Computed values

Calculations on K2Hg3Ge2Te8 [C2] with r2SCAN+rVV10 yield a Ge NQCC (absolute value) of 11.3 MHz and a highest pure quadrupole resonance frequency of germanium of 1.86 MHz.
Calculations on HfAgGa2 [P4/mmm] with DFT-r2SCAN yield a bulk modulus of 119 GPa.
With HSE06 + spin-orbit coupling, we obtain for mobile holes (h⁺) in hexagonal LiN3·H2O [P63/mcm] a S (300 K, doping 1e+18 cm⁻³) of 591 uV/K, a S (300 K, doping 1e+19 cm⁻³) of 394 uV/K, a S (300 K, doping 1e+20 cm⁻³) of 202 uV/K and a S (300 K, doping 1e+21 cm⁻³) of 49 uV/K.
Calculations on cubic TiPdNiAl(110) [F-43m] (6.4 Å film) with DFT-HSE06 yield a calculated bandgap of 0.00 eV.
Calculations on tetragonal Ba5Ca [P4/mmm] with DFT-r2SCAN yield a plasma frequency ωp of 1.87 eV, a √⟨v_F²⟩ of 3.28 ×10⁵ m/s, a bulk resistivity × electron mean free path of 49.5 ×10⁻¹⁶ Ω m², an ωp,min of 1.76 eV, a maximum plasma frequency of 2.07 eV and a worst-axis ρ0λ of 55.1 ×10⁻¹⁶ Ω m².
Calculations on AuGaAl [P4/nmm] with DFT-r2SCAN yield an average atomic basin volume of gold from Bader analysis of 31.2 Å³, an average atomic basin volume of gallium from Bader analysis of 16.3 Å³ and an average atomic basin volume of aluminum from Bader analysis of 7.7 Å³.
With DFT-r2SCAN, we obtain for F-terminated diamond(110) covered by titanium nitride an areal energy density of the interface of -3.24 J/m^2.
With r2SCAN+rVV10, we obtain for F-43m ZnTe(110) on C2/m As2Te3(201) a work of separation per unit area of 0.221 J/m^2, a shortest interfacial contact distance of 2.84 Å and a potential step due to the interface dipole of 0.341 eV.
Calculations on NdNi4Si [Cmmm] with DFT-r2SCAN (remark: metallic, and in good metals electrons carry most of the heat) yield a ratio of bulk to shear moduli (K/G) of 2.34, a longitudinal acoustic velocity of 5.53 km s⁻¹, a shear wave velocity of 2.89 km s⁻¹, a Debye velocity of 3.23 km s⁻¹, a Debye temperature of 401 K and a theoretical minimum κL of 1.1 W/(m K).
Calculations on Si on B's site in H-LaBO3 [P21/m] (in the growth that favours it most) with r2SCAN with HSE06 band edges yield a formation energy ΔEf with the Fermi level at the center of the bandgap of 1.15 eV.
Calculations on a disordered solid solution of PbSe0.622S0.378 [Fm-3m] with r2SCAN+rVV10 yield a mixing energy per atom (ΔE_mix) of 5.2 meV per atom, an alloy interaction parameter of 0.044 eV per shared site, a crystal density of 7.99 g/cm³ and a relative volume deviation from Vegard's law of 0.1 %.
Calculations on tetragonal Sr3Fe2O5Br2 [I4/mmm] with DFT-r2SCAN yield a Neel temperature of 541 K, a magnetic transition temperature from mean-field theory (MFT) of 1160 K, a TCW of -1180 K, a bandwidth of the spin-wave dispersion of 127 meV, a maximum spin-wave velocity of 46 km s⁻¹ and a spin-wave velocity along the slowest direction of 1.3 km s⁻¹. Experiment gives it a Néel temperature of 540 K (roughly, from the magnetic susceptibility, on a polycrystal).
With r2SCAN+U, we obtain for the (001) surface of AgNiF3 [Cmcm] (ending in F over Ni, from the bulk band edges) a surface electron affinity (EA) of 4.53 eV.
Calculations on the (112) surface of Ag2MgGeS4 [I-4] (ending in S over 2 S, from the bulk band edges) with DFT-HSE06 yield a surface ionization potential (IP) of 7.06 eV.
Calculations on monoclinic MgBr2·6H2O [C2/m] with DFT-HSE06 yield a calculated lowest direct bandgap of 5.64 eV and a bandgap calculated with spin–orbit coupling (SOC) of 5.56 eV.
Calculations on mobile holes (h⁺) in monoclinic Zn2Si2As3P [C2] with r2SCAN + spin-orbit coupling yield a maximum power factor divided by relaxation time at 300 K of 11 ×10¹⁰ W/(m K² s), a maximum power factor divided by relaxation time at 600 K of 39 ×10¹⁰ W/(m K² s) and a maximum power factor divided by relaxation time at 900 K of 72 ×10¹⁰ W/(m K² s).
With DFT-r2SCAN, we obtain for orthorhombic Sc2Co2Al [Immm] a V/N of 15.9 Å³ per atom.
Calculations on orthorhombic Ta2V [Cmmm] with r2SCAN+rVV10 yield a crystal density of 13.77 g/cm³, an atomization energy per atom of 7.22 eV/atom and a D(EF) of 0.767 per eV per atom.
Calculations on substitutional O on the Bi site (O_Bi) in orthorhombic Ba2MgBi2 [Cmc21] (site 4a at 0 0.17 0.73, in the growth that favours it most) with r2SCAN+rVV10 with HSE06 band edges yield a defect formation energy of the +1 charge state for EF at the valence band edge of 2.01 eV, a defect formation energy of the 0 charge state for EF at the valence band edge of 2.46 eV and a defect formation energy of the -1 charge state for EF at the valence band edge of 3.47 eV.
Calculations on monoclinic La5Ti2O12(11-2) [C2/m] (terminated by O over O) with DFT-r2SCAN yield a work function of 5.80 eV.
Calculations on hexagonal MoAt3 [P63/mcm] with r2SCAN+rVV10 yield an energy above the hull (EAH) of 33 meV per atom, a crystal density of 7.79 g/cm³ and a spin-orbit-corrected formation energy per atom of -0.007 eV/atom.
With DFT-r2SCAN, we obtain for tetragonal BiIn3Te2 [I4/mmm] a plasma energy ħω_p along a of 6.2 eV and a c-axis plasma frequency of 4.4 eV.
With r2SCAN+rVV10, we obtain for B2 PrMg(110) on mullite-type Bi2Al4O9(010) a shortest interfacial contact distance of 1.87 Å and a potential step due to the interface dipole of 1.06 eV.
With DFT-r2SCAN, we obtain for monoclinic Ca2CuSi2 [C2/m] a worst-axis ρ0λ of 53.2 ×10⁻¹⁶ Ω m².